According to HSE06, KHF₂ (Cmc2₁) has a calculated direct gap Eg^dir of 9.14 eV.
At the r2SCAN level, ThPdAl (P6̄2m) shows a volume of 21 Å^3/atom.
According to G0W0 with spin-orbit coupling, double perovskite Ba₂YSbO₆ has a calculated energy gap of 6.3 eV.
According to r2SCAN+rVV10, CsIn₂Bi₂ (I4/mmm) has a formation energy per atom of -0.3 eV per atom.
According to PBE+D3(BJ), rocksalt AgBr (Fm3̄m) (P = 8 GPa) has a volume of 21 Å^3/atom. When AgBr (Fm-3m) at ambient pressure is measured, the volume is 24.07 Å³/atom (diffraction).
According to r2SCAN, SrSnN₂ (I4̄2d) has a net magnetization of 0.0 Bohr magnetons per atom.
At the r2SCAN+rVV10 level, ThZrSb (P4/nmm) shows an incompressibility of 103 GPa.
According to PBE, SrNi₂Si₂ (I4/mmm) has a formation energy per atom of -0.6 eV per atom.
At the HSEsol level, a sheet of GeSb₂STe₃ (2L, θ = 180°, Te atop Te) (remark: doubtful: the step to a band edge, which was taken from another method's bands, may not hold here) shows a calculated energy gap of 0.0 eV.
At the PET-OMAD-S (machine-learned potential) level, omega-Ti (P = 12 GPa) (remark: without LO-TO splitting) shows a maximum zone-center phonon frequency (no LO-TO splitting) of 228 1/cm.
At the HSE06 level, RbCdHfF₇ (Cmcm) shows a calculated direct gap Eg^dir of 7.44 eV.
According to PBE, LiThCu₄ (F4̄3m) has a theoretical density of 8.54 g/cm^3, a formation energy ΔEcp relative to the most competing phases of -7 meV atom⁻¹, an E_coh per atom of 3.81 eV per atom and a density of states at the Fermi level of 0.60 per eV per atom.
At the PBEsol+DMFT at 600 K level, MnSi(BO₃)₂ (R3̄) (double counting: following, kelvin: 600) shows a magnetic-ion share of the DMFT DOS at the gap edge where that share is smaller (0 if gapless or if a wide band sets the gap) of 21 % and an average long-lived magnetic moment of the Mn atoms from DMFT of 4.9 μB.
At the r2SCAN level, Ir₂BeGa (Fm3̄m) (spin polarization neglected) shows a formation energy per atom of -0.5 eV per atom.
According to HSE06@PBE, alpha-BeSO₄ (biaxially strained by +2% in the (001) plane, cell otherwise fixed) has a calculated energy gap of 8.9 eV.
According to PBEsol, a neutral V_O center (site 1 of 5) in a sheet of Nb₂O₅ (28-atom simulation cell) has a thickness t measured between outermost atomic centres of 7.557 Å, a mean outward relaxation of the nearest neighbours around the defect of -0.020 Å and a largest host-atom relaxation distance of 0.234 Å.